Simulation summary

r2SCAN predicts that Ag₂TeI₆ in C2 has a mass density of 4.98 g/cc, a decomposition energy ΔE_d (compound minus competing phases) of 47 meV/atom and a cohesive energy of 1.90 eV per atom. PBE gives BSO4F in Cc a mass density of 2.42 g/cc, a decomposition energy ΔE_d (compound minus competing phases) of 3 meV/atom and a cohesive energy of 5.00 eV per atom. r2SCAN+rVV10 predicts that RbCu2VS4 in Ama2 has a mass density of 3.67 g/cc, a decomposition energy ΔE_d (compound minus competing phases) of -20 meV/atom and a cohesive energy of 4.27 eV per atom. r2SCAN+rVV10 gives Cs2NiI4 in P4/mmm a mass density of 4.07 g/cc, a decomposition energy ΔE_d (compound minus competing phases) of 150 meV/atom and a cohesive energy of 2.78 eV per atom. r2SCAN predicts that ThPt₂Ge₂ in I4/mmm has a mass density of 13.17 g/cc, a decomposition energy ΔE_d (compound minus competing phases) of 91 meV/atom, a cohesive energy of 5.91 eV per atom and a DOS at E_F of 0.45 per eV per atom. Experiment gives SrO (Fm-3m) a cohesive energy of 5.18 eV per atom (with the zero-point motion left in, extrapolated to 0 K, from enthalpies of formation and atomisation). Experiment gives SrO (rock-salt, Fm-3m) a density of 5.1 g/cm³. r2SCAN gives SrO (strontium monoxide) in P3m1 a mass density of 4.50 g/cc, a decomposition energy ΔE_d (compound minus competing phases) of 159 meV/atom and a cohesive energy of 5.13 eV per atom. r2SCAN+rVV10 predicts that AlSbO₃ in R3m has a mass density of 5.80 g/cc and a cohesive energy of 5.32 eV per atom. r2SCAN gives Nd₂O₂Se (neodymium oxyselenide) in I4/mmm a mass density of 6.74 g/cc and a decomposition energy ΔE_d (compound minus competing phases) of 35 meV/atom. r2SCAN+rVV10 gives CsLaS₂ in P6₃/mmc a mass density of 4.30 g/cc, a decomposition energy ΔE_d (compound minus competing phases) of 46 meV/atom and a cohesive energy of 4.93 eV per atom. PBEsol predicts that YThSe₂ in R3̄m has a mass density of 8.25 g/cc and a DOS at E_F of 0.62 per eV per atom. r2SCAN gives Zr₅GaSb₃ in P6₃/mcm a mass density of 7.78 g/cc, a cohesive energy of 5.20 eV per atom and a DOS at E_F of 0.38 per eV per atom. r2SCAN predicts that LiGa₂TaO₆ in R3 has a mass density of 6.95 g/cc, a decomposition energy ΔE_d (compound minus competing phases) of 66 meV/atom and a cohesive energy of 5.68 eV per atom. PBE gives Zr₂VW₃ in R3̄m a mass density of 11.97 g/cc, a decomposition energy ΔE_d (compound minus competing phases) of -14 meV/atom, a cohesive energy of 7.29 eV per atom and a DOS at E_F of 0.67 per eV per atom. r2SCAN+rVV10 gives NaCaTaS4 in Pnma a mass density of 3.37 g/cc and a cohesive energy of 4.98 eV per atom. r2SCAN+rVV10 predicts that Cs₂LiGdCl₆ elpasolite has a mass density of 3.76 g/cc, a decomposition energy ΔE_d (compound minus competing phases) of -27 meV/atom and a cohesive energy of 4.05 eV per atom. When LiMnPO4 (lithiophyllite, Pnma) is measured, the density is 3.542 g/cm³ (X-ray cell). r2SCAN+U gives LiMnPO₄ (lithium manganese(II) phosphate) in Pna2₁ a mass density of 2.97 g/cc and a decomposition energy ΔE_d (compound minus competing phases) of 27 meV/atom. Measurements on Ca3Al2As4 (C2/c) find a density of 3.71 g/cm³ (X-ray density, X-ray diffraction). r2SCAN+rVV10 gives Ca3Al2As4 in Pnnm a mass density of 3.68 g/cc, a decomposition energy ΔE_d (compound minus competing phases) of -28 meV/atom and a cohesive energy of 4.08 eV per atom. r2SCAN gives Li2NiN in P6/mmm a mass density of 3.36 g/cc and a cohesive energy of 3.53 eV per atom. PBE predicts that Mg10Ge2Sb2Te3 in C2 has a mass density of 3.42 g/cc, a decomposition energy ΔE_d (compound minus competing phases) of 43 meV/atom and a cohesive energy of 2.54 eV per atom. r2SCAN gives PtSeS in P3m1 a mass density of 7.85 g/cc and a decomposition energy ΔE_d (compound minus competing phases) of 12 meV/atom. r2SCAN+rVV10 gives Zr₂TiI₆ in R3̄m a mass density of 5.85 g/cc, a decomposition energy ΔE_d (compound minus competing phases) of 31 meV/atom and a cohesive energy of 3.82 eV per atom. r2SCAN predicts that Be₃Nb₂S₆ in Pm has a mass density of 3.81 g/cc, a decomposition energy ΔE_d (compound minus competing phases) of 88 meV/atom and a cohesive energy of 5.01 eV per atom. In the lab, SiN (phase not stated) shows a density of 3.17 g/cm³ (silicocyanogen, (Si2N2)x). r2SCAN predicts that SiN (silicon mononitride) in Cmc2₁ has a mass density of 2.78 g/cc and a cohesive energy of 5.71 eV per atom. r2SCAN predicts that MnPd2Zn in I4/mmm has a mass density of 9.64 g/cc, a decomposition energy ΔE_d (compound minus competing phases) of 4 meV/atom, a cohesive energy of 3.79 eV per atom and a DOS at E_F of 0.15 per eV per atom.